Calculated properties

Compound  Space group  Case  Theory  Remark  Result  expt.
Ca2SeS  P4/nmm  -  DFT-HSE06  -  calculated least direct gap 3.11 eV; calculated band gap with spin-orbit coupling 2.98 eV; calculated least direct gap with spin-orbit coupling 2.98 eV  -
MnGa2I2Cl6  C2/m  -  DFT-HSE06  -  calculated least direct gap 3.84 eV; calculated band gap with spin-orbit coupling 3.64 eV  -
Rb2TlInSe4  I-4  -  r2SCAN+rVV10  -  calculated least direct gap 1.20 eV; calculated band gap with spin-orbit coupling 1.18 eV  -
CeY2S5  Cmcm  -  DFT-HSE06  -  calculated least direct gap 1.93 eV; calculated band gap with spin-orbit coupling 1.80 eV; calculated least direct gap with spin-orbit coupling 1.82 eV  -
(H3O)TcO4  P1  -  DFT-HSE06  -  calculated least direct gap 4.71 eV; calculated band gap with spin-orbit coupling 4.64 eV  -
FrK2Cu3As2  R-3m  -  DFT-HSE06  -  calculated least direct gap 1.90 eV; calculated band gap with spin-orbit coupling 1.82 eV; calculated least direct gap with spin-orbit coupling 1.87 eV  -
Li3Ho2ErSe6  C2/m  -  DFT-HSE06  4f levels left out  calculated least direct gap 3.00 eV  -
SrN2  I4/mmm  -  DFT-HSE06  -  calculated least direct gap 1.70 eV  -
PbGa12O19  P63/mmc  -  DFT-HSE06  -  calculated least direct gap 4.19 eV; calculated band gap with spin-orbit coupling 4.01 eV; calculated least direct gap with spin-orbit coupling 4.19 eV  -
Ba2SrCr2O8  P1  -  r2SCAN+U  -  calculated least direct gap 0.59 eV  -
La4PrN5  Immm  -  DFT-r2SCAN  4f levels left out  calculated least direct gap 0.22 eV  -
SiAsS  P-1  -  DFT-HSE06  -  calculated least direct gap 2.53 eV; calculated band gap with spin-orbit coupling 1.94 eV  -
K2CuPu3O12  C2/m  -  DFT-r2SCAN  -  calculated least direct gap 1.01 eV; calculated band gap with spin-orbit coupling 0.76 eV  -
Tl2HgBr2Cl2  C2/m  -  r2SCAN+rVV10  -  calculated least direct gap 2.00 eV; calculated band gap with spin-orbit coupling 1.88 eV  -
Ba8Sr8Ga16O39(O2)  P1  treated as non-magnetic  DFT-r2SCAN  -  calculated least direct gap 3.23 eV  -
SrLaTiTaO4N2  P1  -  DFT-HSE06  -  calculated least direct gap 2.38 eV  -
TiGeO4  P21/c  -  DFT-HSE06  -  calculated least direct gap 3.22 eV  -
Ba2Eu(AsO4)2  R-3m  -  DFT-HSE06  -  calculated least direct gap 2.60 eV  -
Fr2NaAmI6  Fm-3m  -  r2SCAN+rVV10  -  calculated least direct gap 0.29 eV; calculated band gap with spin-orbit coupling 0.16 eV  -
cubic perovskite BaZrO3  -  -  DFT-PBEsol  -  calculated least direct gap 3.35 eV  smallest direct gap = 5.3 eV (cubic perovskite, Gamma-Gamma)
SnAsSe  C2/m  -  DFT-HSE06  -  calculated least direct gap 1.23 eV; calculated band gap with spin-orbit coupling 0.85 eV  -
Li2MnP4O12  Pnma  -  DFT-HSE06  -  calculated least direct gap 5.74 eV  -
Cs2RbKBr4  P2/m  -  DFT-HSE06  -  calculated least direct gap 5.52 eV; calculated band gap with spin-orbit coupling 5.35 eV; calculated least direct gap with spin-orbit coupling 5.35 eV  -
C12H22N4O2  Fdd2  -  r2SCAN+rVV10  -  calculated least direct gap 3.06 eV  -
Ni2Co3Te3O16  Cm  -  DFT-HSE06  -  calculated least direct gap 1.42 eV  -
Rb2TlBiF6  P21/c  -  DFT-r2SCAN  -  calculated least direct gap 4.08 eV; calculated band gap with spin-orbit coupling 3.23 eV  -
C4H5N2SCl  Cmcm  -  DFT-HSE06  -  calculated least direct gap 2.95 eV; calculated band gap with spin-orbit coupling 2.95 eV  -
C5H5N5  P21/c  -  r2SCAN+rVV10  -  calculated least direct gap 4.24 eV  -
SnSe  I4mm  -  DFT-HSE06  -  calculated least direct gap 0.29 eV; calculated band gap with spin-orbit coupling 0.09 eV; calculated least direct gap with spin-orbit coupling 0.09 eV  SnSe (orthorhombic GeS type, Pnma): band gap = 0.9 eV; SnSe (orthorhombic, Pnma): smallest direct gap = 1.2 eV (300 K)
C9H16ClNO5  P-1  -  DFT-HSE06  -  calculated least direct gap 4.75 eV; calculated band gap with spin-orbit coupling 4.75 eV  -
C3H7N5O6  P-1  -  r2SCAN+rVV10  -  calculated least direct gap 3.47 eV  -
CsCuSeBr6  C2  -  DFT-HSE06  -  calculated least direct gap 1.86 eV; calculated band gap with spin-orbit coupling 1.77 eV  -